tetragonal Ba4PbBi2SnO12 in P4/m, no. 83 by r2SCAN meta-GGA -> average volume per atom 15.7 Å3/atom
cubic Ho4IrIn in F-43m, no. 216 by r2SCAN meta-GGA -> average volume per atom 25.8 Å3/atom
orthorhombic HfV2Al2In2 in Imm2, no. 44 by r2SCAN meta-GGA -> average volume per atom 17.3 Å3/atom
orthorhombic TlAgS in Pnma, no. 62 by r2SCAN meta-GGA -> average volume per atom 24.3 Å3/atom
thortveitite-type Sc2Si2O7, external pressure of 3 GPa by PET-OMat-S (machine-learned potential) -> average volume per atom 11.6 Å3/atom [experiment: Sc2Si2O7 (C2/m) at ambient pressure: volume 11.47 Å³/atom (diffraction)]
orthorhombic ScCoSi in Pnma, no. 62 by r2SCAN meta-GGA -> average volume per atom 14.5 Å3/atom
triclinic Na2(UO2)3(P2O7)2 in P-1, no. 2 by r2SCAN meta-GGA -> average volume per atom 14.6 Å3/atom
tetragonal Ca2IrInN in P4/mmm, no. 123 by rMS-RPBEl -> average volume per atom 20.7 Å3/atom
La2MgNiO6 in R-3 by r²SCAN+U -> average volume per atom 11.4 Å3/atom
monoclinic Ba3Cu17AgP6 in C2/m, no. 12 by r2SCAN meta-GGA -> average volume per atom 16.3 Å3/atom
triclinic CdICl2 in P-1, no. 2 by r²SCAN+rVV10 -> average volume per atom 30.9 Å3/atom
cubic TiCoCuGa in F-43m, no. 216 by r2SCAN meta-GGA -> average volume per atom 12.9 Å3/atom